First-principles data

With PBEsol+DMFT, we obtain for the (110) face of HfRhCoGa (space group F4̄3m) (4.3 Å film) a linear specific heat coefficient γ of 7.460 mJ/(mol K²).

Calculations on BaSr2Cu3O6 (space group C2/m) with PBEsol+DMFT yield a linear specific heat coefficient γ of 10.63 mJ/(mol K²).

With PBEsol+DMFT, we obtain for TaCo₄ (space group I4/m) a linear specific heat coefficient γ of 38.840 mJ/(mol K²).

With PBEsol+DMFT, we obtain for Fe3CoMn2 (space group C2/m) a linear specific heat coefficient γ of 49.578 mJ/(mol K²).

With PBEsol+DMFT, we obtain for a slab model of the (100) surface of LaPdGe₂Si (about 11 Å thick (on the ordered crystal's own axes), with Pr for the outermost La) a linear specific heat coefficient γ of 3.860 mJ/(mol K²).

With PBEsol+DMFT, we obtain for Sr₂Ni₂Ru₂Si₃Ge (space group C2) (+1.5% biaxial strain in the (001) plane) a linear specific heat coefficient γ of 10.56 mJ/(mol K²).

Calculations on Ti₂PSe₂ (space group R3̄m) with PBEsol+DMFT yield a linear specific heat coefficient γ of 5.700 mJ/(mol K²).

With PBEsol+DMFT, we obtain for MnCo₂Al₂Ga₂ (space group Fmm2) a linear specific heat coefficient γ of 39.361 mJ/(mol K²).

Calculations on NiSe₂ (nickel diselenide) (space group Pa3̄) with PBEsol+DMFT yield a linear specific heat coefficient γ of 7.218 mJ/(mol K²). Measurements on it find a Sommerfeld coefficient of 8.49 mJ/(mol K²) (by heat capacity).

With PBEsol+DMFT, we obtain for Ti₂N (dititanium nitride) (space group R3̄m) a linear specific heat coefficient γ of 7.872 mJ/(mol K²).

With PBEsol+DMFT, we obtain for TiWO4 (space group C2/m) (on the lattice of TiVO4) a linear specific heat coefficient γ of 5.754 mJ/(mol K²).

Calculations on RuAl3 (space group P4/nmm) with PBEsol+DMFT yield a linear specific heat coefficient γ of 7.776 mJ/(mol K²).

With PBEsol+DMFT, we obtain for Sr₂RhZnN (space group P4/mmm) a linear specific heat coefficient γ of 5.300 mJ/(mol K²).

With PBEsol+DMFT, we obtain for Nb₂NiSi₂ (space group C2/m) a linear specific heat coefficient γ of 3.025 mJ/(mol K²).

Calculations on Ni₃N (nickel nitride) (space group P6̄m2) (on the lattice of Mn3N) with PBEsol+DMFT yield a linear specific heat coefficient γ of 23.460 mJ/(mol K²).

With PBEsol+DMFT, we obtain for Ti₂WMoCo₈ (space group P3m1) (at 6 GPa) a linear specific heat coefficient γ of 76.22 mJ/(mol K²).

Calculations on Fe₂Sb₃ (space group R3̄c) with PBEsol+DMFT yield a linear specific heat coefficient γ of 17.600 mJ/(mol K²).

Calculations on MgRuCoSi (space group F4̄3m) with PBEsol+DMFT yield a linear specific heat coefficient γ of 4.040 mJ/(mol K²).

Calculations on GdCoPb₅ (space group P4/mmm) with PBEsol+DMFT yield a linear specific heat coefficient γ of 18.270 mJ/(mol K²).

With PBEsol+DMFT, we obtain for Nb4FeCu3 (space group P4/mmm) (remark: doubtful: differences from other cells or methods may come from unequal k-meshes, smearings or other settings) a linear specific heat coefficient γ of 25.480 mJ/(mol K²).

With PBEsol+DMFT, we obtain for HfFePtAl (space group F4̄3m) a linear specific heat coefficient γ of 33.368 mJ/(mol K²).

With PBEsol+DMFT, we obtain for MgPt₄Pd₄ (space group I4/mmm) a linear specific heat coefficient γ of 23.328 mJ/(mol K²).

Calculations on CoPt₂Ni (space group P2/m) (+1.2% biaxial strain in the (001) plane) with PBEsol+DMFT yield a linear specific heat coefficient γ of 126.40 mJ/(mol K²).

With PBEsol+DMFT, we obtain for Fe₅As₄ (space group Imm2) a linear specific heat coefficient γ of 125.64 mJ/(mol K²).